- monoclinic ZrO2 (P21/c), Na on Zr's site, in the growth that favours it most: r2SCAN with HSE06 band edges E_f(q = -1, EF = E_VBM) 5.92 eV, E_f(q = -3, EF = E_VBM) 8.93 eV
- MgSbTe2I (C2/m): HSE formation energy per atom -0.6 eV per atom
- Y2OI3 (C2/m): r2SCAN+rVV10 rigidity modulus 11.0 GPa, Young's modulus (Y) 27.7 GPa, Poisson's ratio σ 0.25, mass per unit volume 4.90 g cm⁻³, inverse volume compressibility 16.2 GPa, universal elastic anisotropy index 2.1
- BiAuS2 (P1): r2SCAN+rVV10 cell volume per atom 25 Å^3/atom
- YGaTe3 (Ama2), mobile holes (h⁺): r2SCAN + spin-orbit coupling (remark: The undoped crystal's own electrons and holes change the coefficient by 10 μV/K or more up to 10¹⁸ per cm³ at 600 K and up to 10¹⁹ at 900 K, and the second set's often at heavier doping and lower temperature too. Those values hang on the gap, and on giving electrons and holes the same relaxation time. r2SCAN usually makes a gap too narrow. HSE06 gives these bands a gap of 0.84 eV) thermopower at 300 K for a doping level of 1e+18 cm⁻³ 400 uV/K, thermopower at 300 K for a doping level of 1e+19 cm⁻³ 213 uV/K, thermopower at 300 K for a doping level of 1e+20 cm⁻³ 73 uV/K, thermopower at 300 K for a doping level of 1e+21 cm⁻³ 25 uV/K
- BaSiO3 (R-3m), biaxially strained by +2.4% in the (11-20) plane: rigid-ion Morse (force field) cell volume per atom 13 Å^3/atom
- Pt3Cu2 (R-3m): HSE cell volume per atom 14 Å^3/atom
- Zn2SiTe4 (I-4): G0W0 with spin-orbit coupling theoretical band gap Eg 1.7 eV
- RbKMoCl4Br2 (C2): DFT-LDA (remark: doubtful: it includes the strain energy of another functional's geometry) excess enthalpy over a mechanical mixture of C2/m K2MoCl4Br2 and C2/m Rb2MoCl4Br2 1.995 meV atom⁻¹
- CuHg2AlSe4 (I-4), Hg on the Cu site: HSE (+/0) CTL above the VBM 0.87 eV, (+/0) CTL below the CBM 0.00 eV
- Pt2AlSn4 (R-3m): r²SCAN bare intraband plasma frequency ħω_p 4.40 eV, minimum Drude plasma frequency over polarization directions 3.75 eV, lowest plasmon energy 14.36 eV, solar absorptance at zero transmittance 36 %, luminous transmittance T_lum for a 10 nm thin film 13 %, width of the hyperbolic region 0.00 eV
- 6H-ZnS, under an applied pressure of 1.5 GPa: MACE-MPA-0 (machine-learned potential) cell volume per atom 20 Å^3/atom; vs lab value: ZnS (10-layer polytype, P63mc) at ambient pressure: volume 19.76 Å³/atom (diffraction)
- YMgAgAu (F-43m): r²SCAN mean Y Bader volume 15.2 Å^3, mean Mg Bader volume 6.9 Å^3, mean Ag Bader volume 27.7 Å^3, mean Au Bader volume 33.1 Å^3
- Zn3MoN4 (Pmn21), at 600 kelvin: r²SCAN phonon frequency below which 50% of the heat is carried 63 cm⁻¹, phonon frequency below which 90% of the heat is carried 144 cm⁻¹
- MgHfRh2 (Fm-3m): r²SCAN elastic stiffness constant C11 280 GPa, elastic stiffness constant C12 118 GPa, elastic stiffness constant C44 79.2 GPa
- C13H18N2O3Sn (P-1): r2SCAN+rVV10 average electron effective mass 3.90 m₀